YHfAu<sub>4</sub> (space group P4/mmm) was studied in DFT (r2SCAN), where its distance to the convex hull equals 3 meV/atom, its crystal binding energy relative to isolated atoms equals 4.78 eV per atom, its electronic density of states at the Fermi level N(E<sub>F</sub>) equals 0.25 per eV per atom, its bare linear specific-heat coefficient γ<sub>b</sub> equals 3.54 mJ/(mol K²), its density equals 14.99 g/cm^3 and its ΔE<sub>f</sub> with SOC equals -0.779 eV per atom.
ZrVSe<sub>2</sub>Te<sub>2</sub> (space group P3m1) was studied in PBEsol+DMFT, where its Sommerfeld coefficient equals 42.870 mJ/(mol K²).
WMo<sub>2</sub>O<sub>8</sub> (space group P-3m1) was studied in PBEsol+DMFT, where its Sommerfeld coefficient equals 7.92 mJ/(mol K²).
Within PBEsol+DMFT, TiTaAu (space group P4/nmm) (remark: doubtful: differences from other cells or methods may come from unequal k-meshes, smearings or other settings) is found to have a Sommerfeld coefficient of 6.897 mJ/(mol K²).
Within PBEsol+DMFT, V<sub>6</sub>IrAu (space group Pm-3) is found to have a Sommerfeld coefficient of 27.448 mJ/(mol K²).
W<sub>2</sub>MoVTe<sub>8</sub> (space group P3m1) (-0.75% biaxial strain in the (0001) plane) was studied in PBEsol+DMFT, where its Sommerfeld coefficient equals 19.49 mJ/(mol K²).
Within r2SCAN+rVV10, Rb<sub>3</sub>Ag<sub>2</sub>Br<sub>7</sub> (space group I4/mmm) is found to have a distance to the convex hull of 1 meV/atom, a crystal binding energy relative to isolated atoms of 2.80 eV per atom, an electronic density of states at the Fermi level N(E<sub>F</sub>) of 0.18 per eV per atom, a bare linear specific-heat coefficient γ<sub>b</sub> of 4.9 mJ/(mol K²) and a density of 4.43 g/cm^3.
In the lab, HfOs2 (P63/mmc) shows a Sommerfeld coefficient of 9.81 mJ/(mol K²) (from the heat capacity, on a polycrystal). HfOs<sub>2</sub> Laves phase was studied in DFT (r2SCAN), where its distance to the convex hull equals 87 meV/atom, its crystal binding energy relative to isolated atoms equals 7.96 eV per atom, its electronic density of states at the Fermi level N(E<sub>F</sub>) equals 0.85 per eV per atom, its bare linear specific-heat coefficient γ<sub>b</sub> equals 5.97 mJ/(mol K²), its density equals 18.74 g/cm^3 and its ΔE<sub>f</sub> with SOC equals -0.465 eV per atom.
RhPtAgSn (space group F-43m) was studied in DFT (r2SCAN), where its distance to the convex hull equals 83 meV/atom, its crystal binding energy relative to isolated atoms equals 4.55 eV per atom, its electronic density of states at the Fermi level N(E<sub>F</sub>) equals 0.64 per eV per atom, its bare linear specific-heat coefficient γ<sub>b</sub> equals 6.04 mJ/(mol K²), its density equals 13.29 g/cm^3 and its ΔE<sub>f</sub> with SOC equals -0.219 eV per atom.
Rb<sub>2</sub>S<sub>2</sub> (space group Immm) was studied in r2SCAN+rVV10, where its vibrational entropy at 50 K equals 32.4 J/(mol K), its vibrational entropy at 100 K equals 77.2 J/(mol K), its vibrational entropy at 200 K equals 135.6 J/(mol K), its vibrational entropy at 298 K equals 172.8 J/(mol K), its vibrational entropy at 600 K equals 240.4 J/(mol K) and its vibrational entropy at 1000 K equals 291.2 J/(mol K).
LiYPtSn (space group F-43m) was studied in r2SCAN+rVV10, harmonic, at constant volume, where its harmonic vibrational heat capacity at 298 K calculated with r2SCAN equals 92.8 J/(mol K).
KMgBi (space group P4/nmm) was studied in r2SCAN+rVV10, where its vibrational entropy at 50 K equals 21.6 J/(mol K), its vibrational entropy at 100 K equals 53.4 J/(mol K), its vibrational entropy at 200 K equals 97.5 J/(mol K), its vibrational entropy at 298 K equals 125.7 J/(mol K), its vibrational entropy at 600 K equals 177.0 J/(mol K) and its vibrational entropy at 1000 K equals 215.1 J/(mol K).
Ni9Al2Ga (space group P4/mmm) was studied in PBEsol+DMFT, where its Sommerfeld coefficient equals 63.11 mJ/(mol K²).
Within DFT (r2SCAN), ZrFe<sub>5</sub>Ga<sub>7</sub> (space group Imm2) is found to have a distance to the convex hull of 20 meV/atom, a crystal binding energy relative to isolated atoms of 4.00 eV per atom, an electronic density of states at the Fermi level N(E<sub>F</sub>) of 0.44 per eV per atom, a bare linear specific-heat coefficient γ<sub>b</sub> of 13.5 mJ/(mol K²) and a density of 7.75 g/cm^3.
Within DFT (r2SCAN), Sr<sub>3</sub>Pd<sub>4</sub>Al<sub>7</sub> (space group C2/m) is found to have a distance to the convex hull of 78 meV/atom, a crystal binding energy relative to isolated atoms of 3.98 eV per atom, an electronic density of states at the Fermi level N(E<sub>F</sub>) of 0.41 per eV per atom, a bare linear specific-heat coefficient γ<sub>b</sub> of 13.7 mJ/(mol K²) and a density of 4.91 g/cm^3.
Within DFT (PBEsol), Ta3Ir (space group Pm-3n) is found to have a lowest ω<sub>opt</sub>(Γ) (< 0 if imaginary) of 94.81 1/cm, an average linear CTE at room temperature of 5.152 ppm/°C, a Gruneisen gamma at room temperature of 1.685, a heat capacity C<sub>p</sub> at room temperature of 98.00 J/(mol K) and a S at 298.15 K of 147.00 J/(mol K).